Within PBEsol+DMFT at 600 K with a fixed double counting, CoNiP (F-43m) (double counting: fixed, kelvin: 600) is found to have a magnetic ions' share of the states at the poorer edge of the gap by DMFT, taken as 0 if there is no gap or a wide band sets it of 0.0 % and an electronic heat capacity coefficient by DMFT of 6.0 mJ/(mol K²).
CaPd2As2 (I4/mmm) was studied in PBEsol with the coupling to phonons, where its Sommerfeld coefficient γ equals 6.53 mJ/(mol K²). When it is measured, the Sommerfeld coefficient is 6.5 mJ/(mol K²) (from 0.45 to 4.5 K, from the normal-state heat capacity, on a single crystal).
Within a learned potential, harmonic, on a structure that the potential relaxed and DFT didn't, PdCuH (P213) (element: H) is found to have a ratio of the lowest phonon gap's upper edge to its lower (1 if there is no gap) by a learned potential of 2.11, a zero-point energy by a learned potential of 58.2 meV per atom, a vibrational entropy at 298 K by a learned potential of 82.8 J/(mol K) and a mean frequency of H's vibrations by a learned potential of 660 cm⁻¹.
LaNi2P2 (I4/mmm) was studied in PBEsol, harmonic, at constant volume, where its harmonic heat capacity at 298 K by PBEsol equals 114.0 J/(mol K).
Within a learned potential, quasi-harmonic to first order, at constant pressure, on a structure that the potential relaxed and DFT didn't, Pd16S7 (I-43m) is found to have a heat capacity at constant pressure at 300 K by a learned potential of 536 J/(mol K).
Within PET-OMAD, quasi-harmonic to first order, at constant pressure (on a structure that the potential relaxed and DFT didn't), half-Heusler ZrIrAs is found to have a heat capacity at constant pressure at 300 K by a learned potential of 71.7 J/(mol K).
MgCd2Se3 (P3m1) was studied in PET-OMAD-S (machine-learned potential), where its lowest optical phonon at the zone centre (negative if imaginary) equals 29.63 cm⁻¹, its mean linear thermal expansion coefficient at 300 K equals 3.973 10⁻⁶/K, its mean Grüneisen parameter at 300 K equals 0.409, its heat capacity at constant pressure at 300 K equals 142.80 J/(mol K) and its entropy at 298.15 K equals 243.18 J/(mol K).
K4CdP2 (R-3m) (element: K) was studied in PBEsol, harmonic, where its ratio of the lowest phonon gap's upper edge to its lower (1 if there is no gap) by PBEsol equals 1.65, its zero-point energy by PBEsol equals 22.8 meV per atom, its vibrational entropy at 298 K by PBEsol equals 298.2 J/(mol K), its harmonic heat capacity at 298 K by PBEsol equals 168.0 J/(mol K), its mean frequency of K's vibrations by PBEsol equals 98 cm⁻¹ and its root-mean-square displacement of K along one axis at 298 K by PBEsol equals 0.180 Å.
Pt2CdZn (P4/mmm) was studied in PET-MAD, harmonic, on a structure that the potential relaxed and DFT didn't, where its ratio of the lowest phonon gap's upper edge to its lower (1 if there is no gap) by a learned potential equals 1, its zero-point energy by a learned potential equals 23.3 meV per atom and its vibrational entropy at 298 K by a learned potential equals 160.8 J/(mol K).
LiCaLaN2 (P3m1) was studied in a learned potential, harmonic, at constant volume, on a structure that the potential relaxed and DFT didn't, where its harmonic heat capacity at 298 K by a learned potential equals 105.0 J/(mol K).
Sc5CAs3 (P63/mcm) was studied in PET-OMat, harmonic (on a structure that the potential relaxed and DFT didn't), where its ratio of the lowest phonon gap's upper edge to its lower (1 if there is no gap) by a learned potential equals 1.22, its zero-point energy by a learned potential equals 39.2 meV per atom, its vibrational entropy at 298 K by a learned potential equals 259.2 J/(mol K) and its harmonic heat capacity at 298 K by a learned potential equals 203.4 J/(mol K).
Within a learned potential, harmonic, at constant volume, on a structure that the potential relaxed and DFT didn't, K2PdSe4 (C2/m) (element: K) is found to have a harmonic heat capacity at 298 K by a learned potential of 167.3 J/(mol K).